CaAcAl3O7 (Cmm2, no. 35)
functional: r²SCAN
calculated band gap Eg: 4.80 eV

Zn3V2O8 (Cmce)
functional: G0W0 with spin-orbit coupling
calculated band gap Eg: 4.70 eV
experimental value: band gap 2.96 eV (powder, UV-vis absorption edge with integrating sphere)

CuHF3 (P21/c, no. 14)
functional: HSE06
calculated band gap Eg: 5.07 eV

BeZn2CdSe4 (P-42m, no. 111)
functional: AM05
calculated band gap Eg: 1.41 eV

half-Heusler NaMgP
functional: HSE06
calculated band gap Eg: 2.37 eV

Ba2CaRuO6 (110) (Fm-3m, no. 225), 5.9-Å-thick slab
functional: HISS
remark: not the ground state
calculated band gap Eg: 2.64 eV

Cr2SiO4 (Fddd)
functional: B3LYP
calculated band gap Eg: 4.18 eV

Be2Al2Si2P5N (P1, no. 1)
functional: M08-HX
calculated band gap Eg: 3.95 eV

MgHgMn2Te4 (R3m, no. 160)
functional: r²SCAN
remark: not the ground state
calculated band gap Eg: 0.64 eV

Pb3SSeTe (P3m1, no. 156)
functional: B1WC
calculated band gap Eg: 1.22 eV

LiMnPaSe4 (Imma, no. 74)
functional: HSE06
calculated band gap Eg: 1.75 eV

K3Nb2AsSe11 (Cc, no. 9), using the r2SCAN-rVV10 relaxed structure
functional: G₀W₀@PBE
calculated band gap Eg: 2.11 eV

K2(H3PO4)(SeO4) (Pc, no. 7)
functional: r²SCAN
calculated band gap Eg: 5.10 eV

Ni3Cr2O8 (C2221, no. 20)
functional: HSE06
calculated band gap Eg: 1.69 eV

K2NbI2Br4 (C2/m, no. 12)
functional: HSE06
calculated band gap Eg: 1.53 eV

GeSb4Se7 (P-3m1), +1.5% shear strain between [1-100] and [0001]
functional: HSE06
calculated band gap Eg: 0.37 eV

Na2VCl6 (P21/c)
functional: HSE06
calculated band gap Eg: 2.49 eV

PtS (P42/mmc), on the r2SCAN structure
functional: r²SCANh
calculated band gap Eg: 1.52 eV
experimental value: optical gap 0.8 eV (300 K, direct)

HfWTiN3 (P-3m1, no. 164)
functional: HSE06
calculated band gap Eg: 0.00 eV

EuGe2-type BaSi2, under 4 GPa
functional: HSE06
calculated band gap Eg: 0.00 eV
experimental value: BaSi2 (orthorhombic) at ambient pressure: band gap 1.3 eV (polycrystal, resistivity vs temperature)

AgGaS2 (P3m1, no. 156)
functional: HSE06
calculated band gap Eg: 1.79 eV
experimental value: AgGaS2 (I-42d): band gap 2.73 eV (direct)

TiIrRhIn (I-4m2, no. 119)
functional: SCAN+rVV10
calculated band gap Eg: 0.00 eV

ZrNbAl4 (F-43m, no. 216), (001) plane strained biaxially by +0.5%
functional: PBEsol+DMFT
calculated band gap Eg: 0.00 eV

C26H26S2 (P-1, no. 2), under 1 GPa
functional: SCC-DFTB+LJ (tight binding)
calculated band gap Eg: 2.74 eV

Hf2Pt2GaBi (P-4m2, no. 115)
functional: GW (G₀W₀@HSE06)
calculated band gap Eg: 0.81 eV

K2HfClBr5 (I4mm), on the lattice of Rb2HfClBr5
functional: HSE06
calculated band gap Eg: 4.41 eV

SnSTe (F-43m)
functional: HSE06
remark: doubtful
calculated band gap Eg: 0.30 eV

MgSnO3 (Cmcm, no. 63)
functional: DD-r²SCANH
calculated band gap Eg: 5.19 eV
experimental value: MgSnO3 (phase not stated): optical gap 3.38 eV (film, direct allowed, spray-deposited from 1:1 Mg:Sn solution, annealed at 500 C, Tauc plot)

C7H5NO5 (P-1, no. 2), (001) biaxial strain, ε∥ = +1.5%, ε⊥ = 0
functional: r²SCANh
calculated band gap Eg: 3.54 eV

Ru7Co (Fm-3m, no. 225)
functional: HISS
calculated band gap Eg: 0.00 eV

Li2SrSnTe4 (I-42m, no. 121)
functional: HSE06
calculated band gap Eg: 1.19 eV

MgPt2Al4 (R-3m)
functional: PBEsol
calculated band gap Eg: 0.00 eV